How well do first-principles methods describe Gd2O3 (Ia-3)?

Thermal expansion at 300 K. Calculations give 6.7 10⁻⁶/K with r2SCAN. Measurements give 10.5 10⁻⁶/K (293 to 1273 K) and 10 10⁻⁶/K (303 to 1113 K).

Young's modulus. Calculations give 155 GPa with r2SCAN. Experiment gives 124 GPa (cubic).

Volume. Calculations give 15.97 Å³/atom with MACE-MPA-0 (machine-learned potential), 16.41 Å³/atom with RPBE, 15.75 Å³/atom with rev-vdW-DF2, 15.7 Å³/atom with optB86b-vdW, 15.75 Å³/atom with r2SCAN, 15.56 Å³/atom with vdW-DF-cx, 15.67 Å³/atom with revPBE+D3, 15.76 Å³/atom with PBE0, 15.98 Å³/atom with PBE, 15.69 Å³/atom with vdW-DF3-opt2, 15.75 Å³/atom with HSE06, 15.38 Å³/atom with HSEsol, 14.98 Å³/atom with LDA and 15.66 Å³/atom with PBE+D3. In the lab it is 15.70 Å³/atom (diffraction) and 15.80 Å³/atom (293 K, diffraction).

Formation energy. Calculations give -3.708 eV/atom with LAK, -3.543 eV/atom with PBEsol, -3.591 eV/atom with SevenNet-0+D3(BJ) (machine-learned potential), -3.595 eV/atom with vdW-DF-cx, -3.722 eV/atom with r2SCAN, -3.532 eV/atom with PBE+D3, -3.556 eV/atom with HSE06, -3.675 eV/atom with rVV10, -3.462 eV/atom with PBE, -3.775 eV/atom with r²SCAN+D4, -3.655 eV/atom with optB86b-vdW, -3.799 eV/atom with LDA, -3.575 eV/atom with PBE0 and -3.779 eV/atom with B3LYP. Experiment gives -1826.9 kJ/mol, or -3.7869 eV/atom (formation enthalpy, 298.15 K) and -1819.6 kJ/mol, or -3.7718 eV/atom (formation enthalpy, 298.15 K).

Heat capacity at 300 K. Calculations give 105 J/(K mol Gd2O3) with r2SCAN. Measurements give 106.7 J/(mol K) (heat capacity, 298.15 K) and 105.5 J/(mol K) (heat capacity, 298.15 K).

Band gap. Calculations give 3.09 eV with vdW-DF3-opt2, 3.84 eV with r²SCAN+rVV10, 3.10 eV with PBE, 2.98 eV with LDA, 3.98 eV with LAK, 4.87 eV with r²SCANh, 3.91 eV with r2SCAN, 4.86 eV with r²SCANh, on the r²SCAN structure, 5.87 eV with PBE0, 3.18 eV with revPBE, 4.93 eV with HSEsol, 3.07 eV with PBEsol, 5.87 eV with PBE0, on the r²SCAN structure and 5.15 eV with HSE06. In the lab it is 5.2 eV, 5.3 eV (approximate) and 5.4 eV (cubic).